{"formula": "Be3Li2Si", "sg": "P63/mmc", "xc": "GGA-PBEsol", "room-temperature resistivity [μΩ-cm]": 14.3}
{"formula": "rocksalt zirconium mononitride", "case": "+3.6% (001) biaxial strain", "xc": "GGA-PBEsol", "room-temperature resistivity [μΩ-cm]": 15.7, "experimental value": "unstrained ZrN (rock-salt, Fm-3m): resistivity = 13.6 μΩ cm (bulk, approximate)"}
{"formula": "TiTaC2", "sg": "P-4m2", "xc": "GGA-PBEsol", "room-temperature resistivity [μΩ-cm]": 15.0}
{"formula": "blue gold (In2Au)", "xc": "r²SCAN", "room-temperature resistivity [μΩ-cm]": 7.9, "experimental value": "resistivity = 6.3 μΩ cm (273 K)"}
{"formula": "fcc Ca", "sg": "Fm-3m", "xc": "GGA-PBEsol", "room-temperature resistivity [μΩ-cm]": 9.7, "experimental value": "resistivity = 3.6 μΩ cm (298 K, conductivity)"}
{"formula": "Ta2VN3", "sg": "P-62m", "xc": "r²SCAN", "room-temperature resistivity [μΩ-cm]": 21.0}
{"formula": "Pt2CuZn", "sg": "P4/mmm", "xc": "GGA-PBEsol", "room-temperature resistivity [μΩ-cm]": 5.0}
{"formula": "δ′-NbN", "sg": "P63/mmc", "case": "+2% biaxial strain in the (0001) plane", "xc": "GGA-PBEsol", "room-temperature resistivity [μΩ-cm]": 15.6, "experimental value": "unstrained NbN (phase not stated): resistivity = 78 μΩ cm"}
{"formula": "φ-In2Ag", "sg": "I4/mcm", "xc": "r²SCAN", "room-temperature resistivity [μΩ-cm]": 13.8}
{"formula": "WHfC", "sg": "P3m1", "xc": "r²SCAN", "remark": "doubtful", "room-temperature resistivity [μΩ-cm]": 89.5}
{"formula": "In3Pt2", "sg": "P-3m1", "xc": "GGA-PBEsol", "room-temperature resistivity [μΩ-cm]": 9.8}
{"formula": "gamma-titanium aluminide", "case": "at a pressure of 8 GPa", "xc": "GGA-PBEsol", "room-temperature resistivity [μΩ-cm]": 17.4, "experimental value": "TiAl (phase not stated) at ambient pressure: resistivity = 48.5 μΩ cm (fused sample)"}
{"formula": "NiZr2", "sg": "I4/mcm", "case": "at a pressure of 6 GPa", "xc": "GGA-PBEsol", "room-temperature resistivity [μΩ-cm]": 57.8}
{"formula": "RbAlSn", "sg": "P4/nmm", "xc": "GGA-PBEsol", "room-temperature resistivity [μΩ-cm]": 57.5}
{"formula": "AlLa2Si", "sg": "Amm2", "xc": "GGA-PBEsol", "room-temperature resistivity [μΩ-cm]": 74.3}
{"formula": "hexagonal magnesium diboride", "xc": "r²SCAN", "room-temperature resistivity [μΩ-cm]": 6.6, "experimental value": "resistivity = 9.6 μΩ cm (polycrystal, 300 K)"}
{"formula": "CaF2-type cobalt disilicide", "xc": "r²SCAN", "room-temperature resistivity [μΩ-cm]": 8.9, "experimental value": "resistivity = 15 μΩ cm (fluorite, 298 K, approximate)"}
{"formula": "B2 HfRu", "sg": "Pm-3m", "xc": "GGA-PBEsol", "room-temperature resistivity [μΩ-cm]": 5.5}
{"formula": "ZrTaAl2", "sg": "P4/mmm", "xc": "GGA-PBEsol", "room-temperature resistivity [μΩ-cm]": 17.4}
{"formula": "fcc iridium", "sg": "Fm-3m", "case": "-3% (001) biaxial strain", "xc": "GGA-PBEsol", "room-temperature resistivity [μΩ-cm]": 3.9, "experimental value": "unstrained Ir (fcc, Fm-3m): resistivity = 4.7 μΩ cm (298 K)"}
{"formula": "ZrTi2C3", "sg": "P-3m1", "xc": "GGA-PBEsol", "room-temperature resistivity [μΩ-cm]": 14.8}
{"formula": "AlCu2Pt", "sg": "P-3m1", "xc": "GGA-PBEsol", "room-temperature resistivity [μΩ-cm]": 6.3}
{"formula": "C15 V2Ta", "xc": "GGA-PBEsol", "room-temperature resistivity [μΩ-cm]": 86.8}
{"formula": "B32 InNa", "xc": "GGA-PBEsol", "remark": "doubtful", "room-temperature resistivity [μΩ-cm]": 25.6}